CuAgBiF8 (space group #8), -2.25% uniaxial strain along [100], other dimensions held
functional: r²SCAN
magnetic moment per atom: 0.1 μ_B/atom

CaRh2Cu4 (space group #139)
functional: r²SCAN
magnetic moment per atom: 0.2 μ_B/atom

CoPd (space group #51)
functional: r²SCAN
magnetic moment per atom: 1.2 μ_B/atom
experiment: CoPd (alloy, Fm-3m): saturation moment per atom = 1.165 μB (magnetic induction)

Cr6RhIr5 (space group #71)
functional: r²SCAN
magnetic moment per atom: 0.0 μ_B/atom

Ti10FeSb5 (space group #97)
functional: r²SCAN
magnetic moment per atom: 0.0 μ_B/atom

RhNi2Ag3 (space group #123), on the lattice of RhNi2Zn3
functional: PBEsol+SOC
magnetic moment per atom: 0.2 μ_B/atom

Nb2TeSe3 (space group #156)
functional: r2SCAN+rVV10
magnetic moment per atom: 0.3 μ_B/atom

Ni3Ga2Ge (space group #62)
functional: r²SCAN
magnetic moment per atom: 0.0 μ_B/atom

Mn2FeTaO6 (space group #146)
functional: r²SCAN
magnetic moment per atom: 0.5 μ_B/atom

AgAuS2 (space group C2/m)
functional: optB86b-vdW
magnetic moment per atom: 0.0 μ_B/atom

V4O9 (space group #62)
functional: r²SCAN
magnetic moment per atom: 0.2 μ_B/atom

c-boron arsenide
functional: PBEsol
magnetic moment per atom: 0.0 μ_B/atom

CdGa4Sb4S (space group #82)
functional: r²SCAN
magnetic moment per atom: 0.0 μ_B/atom

HfFeAl (space group Cmcm)
functional: r²SCAN
magnetic moment per atom: 0.5 μ_B/atom

MnTi4Te8 (space group #12)
functional: r2SCAN+rVV10
magnetic moment per atom: 0.2 μ_B/atom

Tl2BaMnBr6 (space group #14)
functional: r2SCAN+U+rVV10
magnetic moment per atom: 0.0 μ_B/atom

CaMnSn (space group #129)
functional: PBEsol
remark: not the ground state
magnetic moment per atom: 1.2 μ_B/atom

Sc2Ge (space group #189)
functional: r²SCAN
magnetic moment per atom: 0.7 μ_B/atom

CuHgInTe3 (space group #8)
functional: r²SCAN
magnetic moment per atom: 0.0 μ_B/atom

Zn2VO4 (space group #74)
functional: r2SCAN+rVV10
magnetic moment per atom: 0.0 μ_B/atom

MnPdS2(11-20) (space group #166), 6.2 Å film
functional: r²SCAN
magnetic moment per atom: 0.8 μ_B/atom

NpIr3B2 (space group #191)
functional: r²SCAN
magnetic moment per atom: 0.6 μ_B/atom

Co5Sn7 (space group #107)
functional: r²SCAN
magnetic moment per atom: 0.0 μ_B/atom

Mo3O4(PO4)3 (space group #2)
functional: r2SCAN+U
magnetic moment per atom: 0.0 μ_B/atom